Compound & Space group & Case & Theory & Result & lab value \\
\hline
NiO2Y & C2/m & double counting: following, bands: r2scan, kelvin: 600 & r2SCAN+DMFT at 600 K with no U on the anions, paramagnetic & paramagnet's gap by DMFT 1.6 eV; paramagnet's largest lasting local moment along one axis by DMFT 1.03 μB; largest instantaneous local moment along one axis by DMFT 1.17 μB & - \\
RuSb & Pnma & double counting: fixed, bands: r2scan, kelvin: 600 & r2SCAN+DMFT at 600 K with a fixed double counting, paramagnetic & paramagnet's gap by DMFT 0.0 eV; mass enhancement by DMFT 1.20; electronic heat capacity coefficient γ by DMFT, per formula unit 4.9 mJ/(mol K²); paramagnet's largest lasting local moment along one axis by DMFT 0.10 μB; largest instantaneous local moment along one axis by DMFT 1.42 μB & RuSb (Pnma): band gap 0 eV (a metal, no gap) \\
Li2Co2NiRh3 & P-6m2 & double counting: fixed, kelvin: 600 & PBEsol+DMFT at 600 K with a fixed double counting, paramagnetic & paramagnet's gap by DMFT 0.0 eV; mass enhancement by DMFT 2.00; electronic heat capacity coefficient γ by DMFT, per formula unit 59.4 mJ/(mol K²); paramagnet's largest lasting local moment along one axis by DMFT 1.00 μB; largest instantaneous local moment along one axis by DMFT 1.70 μB & - \\
Cr5Si3 & P63/mcm & double counting: fixed, bands: pbesol, kelvin: 600 & PBEsol+DMFT at 600 K with a fixed double counting, paramagnetic & paramagnet's gap by DMFT 0.0 eV; mass enhancement by DMFT 2.06; electronic heat capacity coefficient γ by DMFT, per formula unit 57.0 mJ/(mol K²); paramagnet's largest lasting local moment along one axis by DMFT 1.01 μB; largest instantaneous local moment along one axis by DMFT 2.25 μB & Cr5Si3 (I4/mcm): band gap 0 eV (metallic, no gap) \\
CaCoNi2 & R-3m & double counting: fixed, bands: pbesol, kelvin: 600 & PBEsol+DMFT at 600 K with a fixed double counting, paramagnetic & paramagnet's gap by DMFT 0.0 eV; mass enhancement by DMFT 2.72; electronic heat capacity coefficient γ by DMFT, per formula unit 57.0 mJ/(mol K²); paramagnet's largest lasting local moment along one axis by DMFT 1.22 μB; largest instantaneous local moment along one axis by DMFT 1.67 μB & - \\
CoLa2Si & P21/m & double counting: fixed, bands: r2scan, kelvin: 600 & r2SCAN+DMFT at 600 K with a fixed double counting, paramagnetic & paramagnet's gap by DMFT 0.0 eV; mass enhancement by DMFT 1.11; electronic heat capacity coefficient γ by DMFT, per formula unit 11.1 mJ/(mol K²); paramagnet's largest lasting local moment along one axis by DMFT 0.15 μB; largest instantaneous local moment along one axis by DMFT 1.40 μB & - \\
La2MnN4 & Pnma & j: 0.2, double counting: fixed, bands: r2scan, kelvin: 600 & r2SCAN+DMFT at 600 K with J = 0.2 eV and a fixed double counting, paramagnetic & paramagnet's gap by DMFT 0.0 eV; mass enhancement by DMFT 1.29; electronic heat capacity coefficient γ by DMFT, per formula unit 16.9 mJ/(mol K²); paramagnet's largest lasting local moment along one axis by DMFT 0.34 μB; largest instantaneous local moment along one axis by DMFT 1.68 μB & - \\
Fe2Ga3Mn4 & P-3m1 & - & r2SCAN+DMFT at 600 K with a fixed double counting, paramagnetic & paramagnet's gap by DMFT 0.0 eV; largest instantaneous local moment along one axis by DMFT 3.24 μB; paramagnet's largest lasting local moment along one axis by DMFT 2.90 μB & - \\
GeTi2Zr & P42/n & double counting: fixed, bands: pbesol, kelvin: 600 & PBEsol+DMFT at 600 K with a fixed double counting, paramagnetic & paramagnet's gap by DMFT 0.0 eV; mass enhancement by DMFT 1.22; electronic heat capacity coefficient γ by DMFT, per formula unit 14.5 mJ/(mol K²); paramagnet's largest lasting local moment along one axis by DMFT 0.29 μB; largest instantaneous local moment along one axis by DMFT 1.68 μB & - \\
Co6SbSc12 & Im-3 & - & PBEsol+DMFT at 600 K with a fixed double counting, paramagnetic & paramagnet's gap by DMFT 0.0 eV; mass enhancement by DMFT 1.13; electronic heat capacity coefficient γ by DMFT, per formula unit 35.0 mJ/(mol K²); largest instantaneous local moment along one axis by DMFT 1.40 μB; paramagnet's largest lasting local moment along one axis by DMFT 0.10 μB & - \\
Si3Ti3V2 & P63/mcm & - & PBEsol+DMFT at 600 K with a fixed double counting, paramagnetic & paramagnet's gap by DMFT 0.0 eV; mass enhancement by DMFT 1.22; electronic heat capacity coefficient γ by DMFT, per formula unit 18.6 mJ/(mol K²); largest instantaneous local moment along one axis by DMFT 1.84 μB; paramagnet's largest lasting local moment along one axis by DMFT 0.19 μB & - \\
CCoCr3NiSi & F-43m & double counting: fixed, bands: r2scan, kelvin: 600 & r2SCAN+DMFT at 600 K with a fixed double counting, paramagnetic & paramagnet's gap by DMFT 0.0 eV; paramagnet's largest lasting local moment along one axis by DMFT 0.80 μB; largest instantaneous local moment along one axis by DMFT 2.15 μB & - \\
MnP-type VAs & Pnma & double counting: fixed, bands: pbesol, kelvin: 600 & PBEsol+DMFT at 600 K with a fixed double counting, paramagnetic & paramagnet's gap by DMFT 0.0 eV; mass enhancement by DMFT 1.36; electronic heat capacity coefficient γ by DMFT, per formula unit 2.4 mJ/(mol K²); paramagnet's largest lasting local moment along one axis by DMFT 0.25 μB; largest instantaneous local moment along one axis by DMFT 1.91 μB & VAs (Pnma): band gap 0 eV (metallic, no gap) \\
Fe7Ni3 & P4/mmm & j: 1.0, double counting: fixed, bands: pbesol, kelvin: 600 & PBEsol+DMFT at 600 K with J = 1 eV and a fixed double counting, paramagnetic & paramagnet's gap by DMFT 0.0 eV; paramagnet's largest lasting local moment along one axis by DMFT 2.46 μB; largest instantaneous local moment along one axis by DMFT 2.729 μB & - \\
Fe6GaNiRh4 & I-4m2 & - & PBEsol+DMFT at 600 K with a fixed double counting, paramagnetic & paramagnet's gap by DMFT 0.0 eV; largest instantaneous local moment along one axis by DMFT 2.95 μB; paramagnet's largest lasting local moment along one axis by DMFT 2.79 μB & - \\
LaFe5P3 & Pnma & - & r2SCAN+DMFT at 600 K with a fixed double counting, paramagnetic & paramagnet's gap by DMFT 0.0 eV; largest instantaneous local moment along one axis by DMFT 2.13 μB; paramagnet's largest lasting local moment along one axis by DMFT 1.22 μB & - \\
Fe2Co2Ge & R-3m & - & r2SCAN+DMFT at 600 K with a fixed double counting, paramagnetic & paramagnet's gap by DMFT 0.0 eV; largest instantaneous local moment along one axis by DMFT 2.53 μB; paramagnet's largest lasting local moment along one axis by DMFT 2.21 μB & - \\
CrRu3 & P63/mmc & - & PBEsol+DMFT at 600 K with a fixed double counting, paramagnetic & paramagnet's gap by DMFT 0.0 eV; mass enhancement by DMFT 1.26; electronic heat capacity coefficient γ by DMFT, per formula unit 13.9 mJ/(mol K²); largest instantaneous local moment along one axis by DMFT 2.16 μB; paramagnet's largest lasting local moment along one axis by DMFT 0.50 μB & - \\
Fe2NSn2Sr2 & C2/m & - & r2SCAN+DMFT at 600 K with a fixed double counting, paramagnetic & paramagnet's gap by DMFT 0.0 eV; largest instantaneous local moment along one axis by DMFT 2.13 μB; paramagnet's largest lasting local moment along one axis by DMFT 1.01 μB & - \\
LiMnNiO4 & Imma & u: 13.0, double counting: following, bands: pbesol, kelvin: 600 & PBEsol+DMFT at 600 K with U = 13 eV, paramagnetic & paramagnet's gap by DMFT 0.0 eV; paramagnet's largest lasting local moment along one axis by DMFT 2.96 μB; largest instantaneous local moment along one axis by DMFT 3.15 μB & - \\